DFT results

Q: What does r²SCAN give for eulytine-type BGO?
A: The absolute value of eQV_zz/h at the germanium nucleus is 11.8 MHz, the highest ν$_{NQR}$(Ge) is 1.96 MHz, the electric field gradient V$_{zz}$ at O is 9.43 ×10²¹ V/m², the η of the EFG at O is 0.74, the absolute value of eQV_zz/h at the oxygen nucleus is 5.84 MHz and the highest ν$_{NQR}$(O) is 1.61 MHz.

Q: What does DD-RSH-CAM give for hydrogen in an interstitial position in HgZn$_2$Te$_3$ (#9)?
A: The transition level ε(1+/1−) measured from the VBM is 1.27 eV and the transition level ε(1+/1−) measured down from the CBM is 0.51 eV.

Q: What does HSE06 with spin–orbit coupling give for electrons in SrGaAlS4 (P4/nbm)?
A: The largest ratio of power factor to scattering time at 600 K with a thermopower of at least 100 μV/K in magnitude is 8.0 ×10¹⁰ W/(m K² s) and the largest ratio of power factor to scattering time at 900 K with a thermopower of at least 100 μV/K in magnitude is 19 ×10¹⁰ W/(m K² s).

Task: estimate the r²SCAN with HSE06 band edges result for antisite fluorine on the sulfur sublattice in SrCuSF (#129).
Answer: E$_{ZPL}$ (hole capture, initial charge 0) 1.61 eV, lattice reorganization energy λ (h⁺ capture, initial q = 0) 0.98 eV, average phonon energy ⟨ħω⟩ for hole trapping at a defect of charge 0 17 meV, lower-bound Huang-Rhys factor for capture of a hole by the defect with charge 0 59.5, classical nonradiative hole-trapping barrier (defect charge 0 before capture) 0.10 eV and PL peak position for radiative hole capture by the 0 charge state 0.63 eV

Q: What does r²SCAN give for K$_3$Sm(BO$_3$)$_2$ (#62)?
A: The D$_{calc}$ is 3.58 g/cm3.

Q: What does r²SCAN give for PaK2RbF8 (I-4m2)?
A: The energy separation to the next conduction band is 0.00 eV, the hole eff. mass is 16 m_e, the density-of-states mass m$_d$* for holes is 15 m_e, the 300 K effective density of valence-band states N$_V$ is 1.4e+21 per cm³ and the ΔE(VB1–VB2) is 0.01 eV.

Q: What does LDA give for stannite CZGSe (#121) (biaxial ε$_∥$ = +2%, (001) plane)?
A: The atomic volume is 21.0 Å3/atom.
When unstrained Cu2ZnGeSe4 (I-42m) is measured, the volume is 21.73 Å³/atom (diffraction).

Q: What does HSE06 with spin–orbit coupling give for the indium phosphide/In$_{0.75}$Ga$_{0.25}$As$_{0.5}$P$_{0.5}$ heterojunction grown on AlAs$_{0.25}$Sb$_{0.75}$(001)?
A: The electron barrier from InP into In$_{0.75}$Ga$_{0.25}$As$_{0.5}$P$_{0.5}$ is -0.214 eV, the hole barrier from InP into In$_{0.75}$Ga$_{0.25}$As$_{0.5}$P$_{0.5}$ is -0.214 eV, the calculated bandgap of InP is 1.095 eV and the calculated bandgap of In$_{0.75}$Ga$_{0.25}$As$_{0.5}$P$_{0.5}$ is 0.666 eV.

Task: estimate the HSE06 result for SrSnO$_3$ (strontium tin oxide) (#74).
Answer: photon energy at which the absorption coefficient reaches 10 μm⁻¹ 4.945 eV, reflectance R at λ = 589 nm 9.513 %, real part of the complex refractive index at 589 nm 1.892, extinction coefficient at 589 nm 0.000, real part of the complex refractive index at 193 nm 2.080 and extinction coefficient at 193 nm 0.240

Q: What does r²SCAN give for Ti$_2$VZn (#123)?
A: The partial DOS of Ti 3d states at E$_F$ per eV and Ti atom is 0.72, the partial DOS of V 3d states at E$_F$ per eV and V atom is 0.51 and the partial DOS of Zn 3d states at E$_F$ per eV and Zn atom is 0.011.

Task: estimate the r²SCAN result for KBe$_2$B$_3$O$_7$ (#15).
Answer: static dielectric constant κ 4.9

Q: What does PBEsol give for AgCd2InSe4 (I-42m)?
A: The bulk modulus B is 53 GPa.

Task: estimate the r²SCAN with spin–orbit coupling result for holes in HoNbO4 (C2/c).
Answer: Seebeck coefficient at 600 K and a carrier concentration of 1e+18 cm⁻³ 743 uV/K, Seebeck coefficient at 600 K and a carrier concentration of 1e+19 cm⁻³ 545 uV/K, Seebeck coefficient at 600 K and a carrier concentration of 1e+20 cm⁻³ 350 uV/K and Seebeck coefficient at 600 K and a carrier concentration of 1e+21 cm⁻³ 174 uV/K

Q: What does r²SCAN give for V2MnGe (Ama2)?
A: The partial DOS of V 3d states at E$_F$ per eV and V atom is 0.53, the partial DOS of Mn 3d states at E$_F$ per eV and Mn atom is 0.42, the partial DOS of Ge 4s states at E$_F$ per eV and Ge atom is 0.007 and the partial DOS of Ge 4p states at E$_F$ per eV and Ge atom is 0.055.

Task: estimate the r²SCAN50 result for Mg$_3$Zn$_3$S$_4$Se$_2$ (#156).
Answer: calculated bandgap 5.72 eV

Task: estimate the HSEsol result for LiSr$_8$In$_{14}$SbSe$_{16}$S$_{16}$ (#6).
Answer: calculated energy gap including spin-orbit interaction 1.75 eV, D$_{calc}$ 4.67 g/cm3 and E$_{hull}$ (compound itself excluded from the hull) 34 meV per atom

Task: estimate the r²SCAN result for Ca$_2$Si$_9$B$_{36}$C (#8) (remark: without LO-TO splitting).
Answer: highest optical phonon frequency at Γ 1101 cm-1

Q: What does r²SCAN give for Am(SO$_4$)(OH) (#14)?
A: The magnetization M is 0.75 μB per atom.

Task: estimate the r²SCAN result for Ti$_6$Al$_2$N (#164).
Answer: absolute value of eQV_zz/h at the aluminum nucleus 0.913 MHz, highest ν$_{NQR}$(Al) 0.274 MHz, electric field gradient V$_{zz}$ at N -0.53 ×10²¹ V/m², η of the EFG at N 0.00, absolute value of eQV_zz/h at the nitrogen nucleus 0.263 MHz and highest ν$_{NQR}$(N) 0.197 MHz

Q: What does r²SCAN give for La$_2$Hf$_2$O$_7$ (lanthanum hafnium oxide) (#36)?
A: The electron band mass is 1.90 m_e.

Q: What does r²SCAN+rVV10 give for CsMnThS$_3$ (#63)?
A: The absolute value of eQV_zz/h at the manganese nucleus is 43.6 MHz, the highest ν$_{NQR}$(Mn) is 11.6 MHz, the electric field gradient V$_{zz}$ at Th is 18.8 ×10²¹ V/m², the η of the EFG at Th is 0.50, the absolute value of eQV_zz/h at the thorium nucleus is 1411 MHz and the highest ν$_{NQR}$(Th) is 405 MHz.

Task: estimate the r²SCAN+U result for CaBiNiO5 (P21/c).
Answer: m$_h$* along b 5.6 m_e, hole effective mass at 6 degrees from the crystallographic c direction 8.4 m_e and hole effective mass at 6° from the normal to the bc plane 44 m_e

Q: What does PBEsol give for AuAg2Te2 (C2/m) (+2.4% biaxial strain in the (010) plane)?
A: The calculated bandgap is 0.00 eV.

Task: estimate the r²SCAN with HSE06 band edges result for a selenium vacancy in ordered CuAlSe$_{1.5}$S$_{0.5}$ (#5) (position 2a, x/a = 0, y/b = 0.73, z/c = 0).
Answer: no. of unpaired electrons for defect charge +2 0.00, no. of unpaired electrons for defect charge 0 0.00, no. of unpaired electrons for defect charge -1 1 and no. of unpaired electrons for defect charge -2 0.00